Computed values

CaEuRh2In4 in Amm2
functional: r2SCAN
EFG tensor eigenvalue Vzz for Ca: -3.05 ×10²¹ V/m²
asymmetry parameter η of the Ca EFG tensor: 0.87
magnitude of e²qQ/h at the Ca site: 3.01 MHz
highest ν_NQR(Ca): 0.593 MHz
EFG tensor eigenvalue Vzz for Eu: 9.64 ×10²¹ V/m²
asymmetry parameter η of the Eu EFG tensor: 0.69

LaIr3 in R-3m
functional: HSE06
magnetic moment: 0.0 μB/atom

Lu(OH)2Cl in Pnma
functional: HSE06
calculated direct gap Eg^dir: 6.42 eV
calculated band gap with SOC: 6.41 eV

Sc0.9Ca0.1O1.45 on a 4H-SiC substrate
functional: r2SCAN with hybrid band edges
remark: a learned potential made the glass
valence band lineup (4H-SiC measured from Sc0.9Ca0.1O1.45): 2.318 eV

Cd2B2SiO7 in P-421m
functional: PBEsol
remark: doubtful
hole effective mass (harmonic mean over directions): 3.817 m_0

beta-K2Hg3Ge2S8
functional: r2SCAN+rVV10
electron effective mass me* at 2° to [101]: 0.27 m_0
electron effective mass me* at 2° to [10−1]: 0.41 m_0
electron effective mass along [010]: 0.74 m_0

La3Rh2Pd2Sn4 in Immm
functional: r2SCAN
reflectivity for light of wavelength 450 nm: 41 %
reflectivity for light of wavelength 550 nm: 44 %
reflectivity for light of wavelength 633 nm: 44 %
reflectivity for light of wavelength 650 nm: 44 %

Sc2In3Ga3N8 in Cm, V_N⁰ defect (site 8 of 8), cell size N_atoms = 32
functional: PBEsol
calculated maximum bandgap in the neighbourhood of the Fermi energy: 1.168 eV
calculated energy gap between occupied and unoccupied states: 0.000 eV

Sc6PdAl5 in Cmmm
functional: r2SCAN
volume: 19 A^3/atom

NbMoS4 in Pm
functional: r2SCAN+rVV10
elastic constant C11: 213 GPa
elastic constant C12: 53.0 GPa
elastic constant C13: 9.2 GPa
elastic constant C22: 215 GPa
elastic constant C23: 9.2 GPa
elastic constant C33: 51.9 GPa

(010) SrVF5 surface in P21/c, terminated by a half layer of F, with F beneath, from the bulk band edges
functional: HSE06
VBM depth below vacuum: 7.1 eV

Ti3Sn2O10 in Cmm2, (110) surface, ending in 5 O over Ti2Sn3, from the bulk band edges
functional: r2SCAN
surface EA: 5.8 eV

Ag2MgP2S6 in C2/c, for T = 300 K
functional: r2SCAN+rVV10
a-axis κph within one 100 nm crystallite: 1.5 W m⁻¹ K⁻¹
phonon thermal conductivity in the b direction inside one 100 nm grain: 1.4 W m⁻¹ K⁻¹
κL along c in a single 100 nm grain: 0.46 W m⁻¹ K⁻¹

(0001) Ba3MnSn2O9 surface in P-3m1, BaO3-terminated, with Mn beneath, from the bulk band edges
functional: HSE06
VBM depth below vacuum: 5.7 eV

Ni5ZrO4(BO3)2 in Pmc21
functional: r2SCAN+U
average Bader volume of Ni: 8.9 Å3
average Bader volume of Zr: 9.7 Å3
average Bader volume of B: 1.6 Å3
average Bader volume of O: 12.1 Å3

Pb5SSe3Te in Cm
functional: HSE06
calculated band gap: 0.9 eV

Mg2MoO4 in P4122
functional: r2SCAN+U
electron DOS effective mass: 2.6 m_0
300 K effective density of conduction-band states NC: 1.1e+20 per cm³
energy of the next same-spin conduction band above the lowest conduction band: 0.00 eV
hole effective mass: 9.3 m_0
hole DOS effective mass: 12 m_0
effective density of states in the valence band at 300 K: 1.1e+21 per cm³

TiIrRhCd in F-43m
functional: PBEsol+DMFT
maximum long-time d-shell magnetic moment in the paramagnetic phase: 0.043 μB
max. d-shell μ_inst: 1.544 μB
quasiparticle mass enhancement: 1.104

Cu2MnSn in Fm-3m
functional: r2SCAN
volume: 15 A^3/atom
observed: volume = 14.72 Å³/atom (diffraction)

ErSi/c-BN (110) contact
functional: r2SCAN with HSE06 band edges
remark: this method failed its lab check; 4f levels left out
Schottky barrier Φn: 2.86 eV
Schottky barrier Φp: 2.92 eV

AgSbTe in Pnma
functional: HSE06
magnetic moment: 0.0 μB/atom

YbAl2Ge2 in P-3m1
functional: r2SCAN
modulus of rigidity (G): 44.3 GPa
elastic modulus: 109 GPa
Poisson's ratio (μ): 0.23
density: 5.94 g/cm³
bulk modulus −V(∂P/∂V): 67.3 GPa
universal anisotropic index: 0.25

LaYS2F2 in P4mm
functional: r2SCAN + SOC
intrinsic a-axis conductivity normalised by the relaxation time τ at 900 K: 0.00021 ×10¹⁸ per Ω m s
undoped electrical conductivity over relaxation time along the c axis at 900 K: 7.8e-05 ×10¹⁸ per Ω m s

NbFe2Ir in P4/mmm
functional: r2SCAN
reflectivity for light of wavelength 450 nm: 58 %
reflectivity for light of wavelength 550 nm: 61 %
reflectivity for light of wavelength 633 nm: 61 %
reflectivity for light of wavelength 650 nm: 61 %